When the (11-20) surface of MgTi3Co4 (R-3m) is calculated with DFT (r2SCAN) (remark: on (11−20), N next to Ti, H to Co, Mg and Ti), the energy of NH3's fragments side by side in r2SCAN is -2.21 eV. We ran DFT (r2SCAN) on an Au contact on AlN(0001) and found that its interface energy is 1.56 J/m². When RbAmGeS4 (P21) is calculated with r2SCAN+rVV10, the quadrupole coupling size (Ge) is 12.2 MHz and the highest NQR line (Ge) is 1.97 MHz. We ran DFT (r2SCAN) on MgBeSi<sub>2</sub>P<sub>4</sub> (I-4) (remark: signs depend on the cell's orientation) and found that its ions' part of the Pockels coefficient (r63) is -0.29 pm/V, its ions' part of the Pockels coefficient (r41) is -0.40 pm/V, its ions' part of the Pockels coefficient (r13) is 0.00 pm/V and its ions' part of the Pockels coefficient (r51) is 0.06 pm/V. We ran DFT (r2SCAN) on LuCo<sub>2</sub>Si<sub>2</sub> (I4/mmm) (elements: metals) and found that its energy of the cheapest swap of two unlike atoms is 2.88 eV. We ran r2SCAN+rVV10 shifted to the HSE06 gap on CsAgCeCl<sub>6</sub> (P-31c) and found that its refractive index at long wavelengths is 1.79, its electronic permittivity is 3.22, its refractive index at 589 nm is 2.16, its birefringence at long wavelengths is 0.099, its birefringence at 589 nm is 0.484 and its onset of direct absorption at 1 per μm is 2.21 eV. When Y<sub>4</sub>CuSe<sub>2</sub>S (P2/m) is calculated with DFT (r2SCAN), the quadrupole coupling size (S) is 1.89 MHz and the highest NQR line (S) is 1.04 MHz. We ran DFT (r2SCAN) on LaDy<sub>3</sub>S<sub>6</sub> (P2<sub>1</sub>/m) and found that its vibrational free energy (50 K) is 33 meV/atom, its vibrational free energy (100 K) is 29 meV/atom, its vibrational free energy (200 K) is 11 meV/atom, its vibrational free energy (298 K) is -17 meV/atom, its vibrational free energy (600 K) is -148 meV/atom and its vibrational free energy (1000 K) is -380 meV/atom. When the antimony vacancy (V<sub>Sb</sub>) in SrMgSbF (P4/nmm) is calculated with r2SCAN with HSE06 band edges, the emission width at 300 K (hole capture at charge 0) is 0.34 eV. We ran DFT (r2SCAN) on Ta<sub>4</sub>Rh<sub>3</sub>Pd<sub>9</sub> (P-6m2) and found that its mean Bader basin volume (Ta) is 12.9 Å³, its mean Bader basin volume (Rh) is 15.7 Å³ and its mean Bader basin volume (Pd) is 15.8 Å³. When a (001) slab of YIrIn<sub>5</sub> (P4/mmm) (outermost layer 2 In, subsurface Ir and, on the other side, outermost layer YIn, subsurface 2 In) is calculated with DFT (r2SCAN), the mean surface energy is 0.95 J/m² and the mean tensile surface stress averaged over directions is 1.4 N/m. When electrons in CaBeB2O5 (P21/c) is calculated with r2SCAN+SOC, the Seebeck coefficient at 900 K (doping 1e+18 per cm³) is -658 μV/K, the Seebeck coefficient at 900 K (doping 1e+19 per cm³) is -460 μV/K, the Seebeck coefficient at 900 K (doping 1e+20 per cm³) is -270 μV/K and the Seebeck coefficient at 900 K (doping 1e+21 per cm³) is -123 μV/K. We ran r2SCAN+U on AgV(SO<sub>4</sub>)<sub>2</sub> (R-3) and found that its gap slope with pressure is 5.6 meV/GPa, its calculated gap slope with log volume is -0.22 eV, its calculated least direct gap slope with log volume is -0.17 eV, its log moment slope with log volume is 0.01 and its hydrostatic bulk modulus is 38.6 GPa. We ran r2SCAN+rVV10 with HSE06 band edges on the AlP(110) (F-43m)/Bi<sub>2</sub>Te<sub>3</sub>(0001) (R-3m) heterointerface and found that its conduction offset (film less substrate) is 1.71 eV. We ran DFT-PBEsol on a (112) slab of TaNi<sub>2</sub>B<sub>2</sub> (I4/mmm) (no spin) and found that its work function is 4.93 eV. As measured, Ag3Sn (Cu3Ti type (oP8), Pmmn) has a density of 9.93 g/cm³. As measured, Ag3Sn (Pmmn) has a Young's modulus of 78.9 GPa (nanoindentation). When Ag<sub>3</sub>Sn (P-6m2) is calculated with DFT (r2SCAN), the shear modulus is 12.2 GPa, the Young's modulus is 34.8 GPa, the Poisson ratio is 0.43, the density is 9.39 g/cm³, the hydrostatic bulk modulus is 79.3 GPa and the universal anisotropy index is 4.1. When KTlPu2Br8 (P2/m) is calculated with r2SCAN+rVV10 shifted to the HSE06 gap, the refractive index at 589 nm (at 34° from a) is 1.76, the refractive index at 589 nm (along b) is 1.84 and the refractive index at 589 nm (at 34° from c) is 1.87. We ran DFT (r2SCAN) on HfInH (P-6m2) and found that its interband ε2 (0.5 eV) is 5.4, its interband ε2 (0.75 eV) is 12, its interband ε2 (1 eV) is 13, its interband ε2 (1.25 eV) is 13, its interband ε2 (1.5 eV) is 14 and its interband ε2 (2 eV) is 19. We ran HSE06+SOC on wurtzite boron monophosphide (P6<sub>3</sub>mc) and found that its undoped Seebeck coefficient (a, 900 K) is -79 μV/K and its undoped Seebeck coefficient (c, 900 K) is -398 μV/K. We ran DFT (r2SCAN) on NaCuS<sub>2</sub> (Pnnm) and found that its density is 3.18 g/cm³, its energy above competing phases is 33 meV/atom and its cohesive energy is 3.35 eV/atom. We ran DFT-PBEsol on SrNiIn (Pnma) and found that its elastic Debye temperature is 224.3 K. We ran hybrid DFT (HSE06) on substitutional niobium on the zirconium site (Nb<sub>Zr</sub>) (6-fold site) in Zr<sub>3</sub>AlN<sub>2</sub> (P6<sub>3</sub>/mmc) (1 in 24) and found that its density of states within about 0.4 eV of the Fermi level is 0.323 states/eV per atom. When ordered KGa<sub>0.5</sub>Al<sub>0.5</sub>Te<sub>2</sub> (I-4) is calculated with r2SCAN+rVV10, the formation energy is -0.85 eV per atom. We ran r2SCAN+D3 on lanthanum calcium oxoborate (Cm) and found that its isotropic shear modulus is 41.4 GPa, its isotropic Young's modulus is 110 GPa, its isotropic Poisson's ratio is 0.326, its elastic constant C11 is 161 GPa, its elastic constant C12 is 71.4 GPa and its elastic constant C13 is 87.5 GPa. When Cs2NbBr5Cl (I4mm) is calculated with r2SCAN+rVV10, the electron density of states mass is 2.9 m_e, the effective density of conduction states at 300 K is 1.3e+20 per cm³, the distance to the next conduction band of its spin is 0.06 eV, the hole mass is 19 m_e, the hole density of states mass is 8.3 m_e and the effective density of valence states at 300 K is 6e+20 per cm³. We ran r2SCAN+rVV10 on Ba3NSe (C2/c) and found that its electrons outside the atoms per formula unit is 0.22. We ran r2SCAN+rVV10 on Ba<sub>2</sub>PdZn (R3m) and found that its nearest neighbours (Pd–Zn) is 2.61 Å, its nearest neighbours (Ba–Pd) is 3.36 Å and its nearest neighbours (Ba–Zn) is 3.36 Å. When Ta4NiGa (P4/mcc) is calculated with DFT (r2SCAN), the bulk modulus is 214 GPa. When Na3NiF6 (P21/c) is calculated with r2SCAN+U, the highest phonon frequency is 567 cm-1, the highest longitudinal phonon frequency at gamma is 567 cm-1, the mean phonon frequency is 254 cm-1, the Debye temperature of the mean phonon frequency is 487 K, the widest phonon gap is 36 cm-1 and the zero point energy is 47.2 meV/atom. When Sr2C2At (C2/c) is calculated with r2SCAN+rVV10, the width of hyperbolic range is 0.74 eV and the mean interband ε2 from 800 to 2500 nm is 4.0. When the (101) surface of Ga2TeS2 (I41md) is calculated with r2SCAN+rVV10 (remark: may be polar), the surface energy is 0.67 J/m². When CdSbP (C2) (at 300 K) is calculated with r2SCAN+rVV10, the lattice thermal conductivity is 2.6 W/(m K), the isotopically pure lattice thermal conductivity is 2.6 W/(m K), the lattice thermal conductivity in 100 nm grains is 1.5 W/(m K), the lattice thermal diffusivity is 1.8 mm²/s, the isochoric heat capacity is 1.47 MJ/(m³ K) and the heat capacity weighted anharmonic linewidth percent of frequency is 2.1.